- TaAl₃ (P4/mmm, No. 123): LDA average volume per atom 16.0 Å³ per atom [lab value: TaAl3 (I4/mmm): volume 15.75 Å³/atom (293 K, diffraction)]
- hexagonal close-packed Re, -2.4% biaxial strain in the (0001) plane: PBE average volume per atom 14.5 Å³ per atom [lab value: unstrained Re (P63/mmc): volume 14.71 Å³/atom (diffraction)]
- NaClO₂ (C2/c, No. 15): r2SCAN+rVV10 average volume per atom 14.2 Å³ per atom
- Rb₃CuTiS₄ (C2, No. 5): LDA average volume per atom 28.1 Å³ per atom
- Ge₂SiC (P-4m2, No. 115), +3% biaxial strain in the (001) plane: PBE average volume per atom 17.6 Å³ per atom
- Ti2AlC MAX phase (P63/mmc), +1.5% biaxial strain in the (0001) plane: CHGNet 0.3.0 (machine-learned potential) average volume per atom 14.2 Å³ per atom
- CaF2 (Fm-3m): LDA average volume per atom 12.9 Å³ per atom [lab value: volume 13.58 Å³/atom (diffraction)]
- LiH (Fm-3m): PET-OMAD-S (machine-learned potential) average volume per atom 7.8 Å³ per atom [lab value: volume 8.16 Å³/atom (diffraction)]
- NaRhGe (P4/nmm, No. 129): r2SCAN average volume per atom 19.5 Å³ per atom
- RbCaScF₆ (Ima2, No. 46): r2SCAN average volume per atom 19.6 Å³ per atom
- ScTiN (P3m1, No. 156): r2SCAN average volume per atom 14.1 Å³ per atom
- VO (Pmmn, No. 59): r2SCAN average volume per atom 9.7 Å³ per atom [lab value: VO (Fm-3m): volume 8.57 Å³/atom (diffraction)]